First-principles data

HSE06 gives BaCrV2O8 (space group P-3m1) a sizes of the largest moments within atomic spheres (Cr) of 1.65 μB.
r²SCAN+SOC gives a (110)-oriented surface of Hf3MoRu2 (space group P4/mmm) (4.5 Å thick film) a work function of 3.92 eV.
r²SCAN+rVV10 predicts that baddeleyite-type ZrO2(001) covered by Rh(111) (remark: this method failed a lab check: a work of adhesion's change between two substrates) has a work of separation of 1.58 J/m², a work of adhesion (at most twice the metal's surface energy) of 1.58 J/m² and a contact angle of 114 degrees.
r2SCAN gives AuCa2CuN (space group P4/mmm) an elastic constant (C11) of 134 GPa, an elastic constant (C12) of 31.5 GPa, an elastic constant (C13) of 47.4 GPa, an elastic constant (C33) of 193 GPa, an elastic constant (C44) of 33.4 GPa and an elastic constant (C66) of 26.2 GPa.
PBEsol+DMFT predicts that Co3Ni2Pt (space group P2/m) has a largest lasting moment of a d shell in the paramagnet of 1.131 μB, a largest instantaneous moment of a d shell of 1.721 μB and a mass enhancement of the quasiparticles of 2.538.
r²SCAN+rVV10 predicts that a randomly mixed alloy of AlSb1−xAsx (x = 0.255) (space group F-43m) has a mean nearest neighbour distances (Al–Sb) of 2.65 Å and a mean nearest neighbour distances (Al–As) of 2.50 Å.
r²SCAN+rVV10 predicts that Nb3Te4 (space group P63/m) has a highest mode slope of 1.6 cm-1/GPa, a highest mode Gruneisen parameter of 0.42, a least Gruneisen parameter of modes from 50 cm-1 of 0.42 and a bulk modulus of 64 GPa. Experiment gives it a bulk modulus of 70 GPa (synchrotron powder X-ray diffraction in a diamond anvil cell).
r2SCAN predicts that CeIn3Na4S8 (space group R-3m) has a mean Bader charge (Na) of 0.86 e, a mean Bader charge (Ce) of 1.89 e, a mean Bader charge (In) of 1.44 e and a mean Bader charge (S) of -1.21 e.
r2SCAN gives MgNY3 (space group Pm-3m) a plasma frequency of 1.82 eV, a rms Fermi velocity of 2.03 ×10⁵ m/s and a resistivity times mean free path of 34.8 ×10⁻¹⁶ Ω m².
r²SCAN+rVV10 with HSE06 band edges gives a vacancy on the arsenic sublattice in AsIn3P2 (space group Cc) (remark: further charges may be stable) an emission width at 300 K (hole capture at charge -1) of 0.27 eV.
r²SCAN+rVV10 with HSE06 band edges gives Sn vacancy in 2H-SnS2 (space group P-3m1) (in the growth that favours it most) (remark: further charges may be stable) a formation energy with Fermi level at valence band top (charge +4) of -1.36 eV, a formation energy with Fermi level at valence band top (charge +3) of -0.01 eV, a formation energy with Fermi level at valence band top (charge +2) of 0.44 eV, a formation energy with Fermi level at valence band top (charge +1) of 1.44 eV, a formation energy with Fermi level at valence band top (charge 0) of 2.36 eV and a formation energy with Fermi level at valence band top (charge -1) of 4.80 eV.
r²SCAN with spin–orbit coupling predicts that BiBr6MgNa (space group P-31c) has a r2SCAN gap with the coupling of 2.83 eV.
WC gives phosphorus-site antimony in HgK2P2Rb2 (space group R-3m) (1 of 8 replaced) a calculated widest gap near the Fermi level of 0.752 eV and a calculated gap between filled and empty levels of 0.752 eV.
PBEsol predicts that CuPdSc (space group I4mm) has a volume of 15.5 Å³ per atom.
r2SCAN predicts that AgIn3La2Pd2Y (space group Amm2) has a shear modulus of 26.6 GPa, a Young's modulus of 71.8 GPa, a Poisson ratio of 0.35, a density of 7.96 g/cm³, a hydrostatic bulk modulus of 78.9 GPa and a universal anisotropy index of 2.0.
r2SCAN predicts that open-framework elemental silicon (Si24) has a formation energy of 0.11 eV per atom.
r²SCAN with spin–orbit coupling predicts that LaMoO6Sc (space group P312) has a valence spin splitting of 0.00 meV, a conduction spin splitting of 8 meV and a conduction spin splitting coefficient α of 0.07 eV Å.
r²SCAN+rVV10 gives S6Se4Sn3V2 (space group P3m1) a lattice constant a of 3.600 Å, a lattice constant c of 29.89 Å, a density of 4.783 g/cm³ and a mean distance to the nearest neighbour of 2.532 Å.
r2SCAN gives Ge2La5Zn (space group I4/mcm) a states at the Fermi level of 0.77 per eV per atom.
r2SCAN predicts that CsKLi2ZrSe4 (space group P2) (-3% uniaxial strain along [100]) (remark: without LO-TO splitting) has a highest zone-center phonon of 433 cm⁻¹.
r2SCAN predicts that a (0001)-oriented surface of AlBa2InO5 (space group P63/mmc) (terminated by Al over 3 O, from the bulk band edges) has a surface ionization energy of 4.71 eV.
r²SCAN+rVV10 gives BaMg2Sb2 (space group Pnma) a mean Bader charge (Ba) of 1.36 e, a mean Bader charge (Mg) of 1.54 e and a mean Bader charge (Sb) of -2.22 e.
r2SCAN predicts that americium(III) oxybromide (space group P4/nmm) has a unscreened plasma energy of free electrons of 0.52 eV, a least unscreened plasma energy over polarisations of 0.03 eV, a lowest plasmon of 13.74 eV, a sunlight absorbed by an opaque piece of 87 %, a daylight through a 10 nm film of 94 % and a width of hyperbolic range of 0.00 eV.
r2SCAN predicts that O8P2SiSr (space group C2/m) has an elastic constant (C44) of 66.0 GPa, an elastic constant (C55) of 58.2 GPa, an elastic constant (C66) of 82.3 GPa, an elastic constant (C15) of -25.2 GPa, an elastic constant (C25) of -18.0 GPa and an elastic constant (C35) of -13.0 GPa.
r2SCAN predicts that CaLaNS (space group R3m) has a hole mass (in the ab plane) of 2.8 m_e and a hole mass (along c) of 3.5 m_e.
r²SCAN+rVV10 predicts that C5H2AgN5 (space group Pna21) has an electrons per atom (filled shells, Ag 4d) of 9.8, a band centre from the valence band top (filled shells, Ag 4d) of -2.19 eV, an electrons per atom (filled shells, C 2p) of 2.2, a band centre from the valence band top (filled shells, C 2p) of -5.82 eV, an electrons per atom (filled shells, N 2p) of 3.7 and a band centre from the valence band top (filled shells, N 2p) of -4.79 eV.
r²SCAN+rVV10 predicts that AgIrS2 (space group P21/m) has a volume of 19.4 Å³ per atom.
HSE06 predicts that AlN2Sc (space group P-4m2) ((001)-plane biaxial strain: -2%) has a calculated band gap of 3.38 eV.
r2SCAN predicts that rubidium diuranate (space group P21/c) has an energy above hull of 12 meV/atom, a cohesive energy of 5.99 eV/atom, a density of 6.41 g/cm³ and a formation energy with spin-orbit coupling of -3.084 eV/atom. In experiments on Rb2U2O7 (phase not stated), the formation enthalpy is -3232 kJ/mol (298.15 K, solution calorimetry).
a learned potential gives Ga–Ge–Si–Se glass (13 at.% Ga, 22 at.% Ge, 9 at.% Si and 56 at.% Se) a density of 4.317 g/cm³, a number density of 36.211 atoms/nm³ and a mean coordination of 3.019.
r2SCAN predicts that NaNb6Te8 (space group P-3) has a shear modulus of 42 GPa and a Young's modulus of 104 GPa.
r2SCAN gives C3ScW2 (space group P63/mmc) a calculated band gap of 0.00 eV.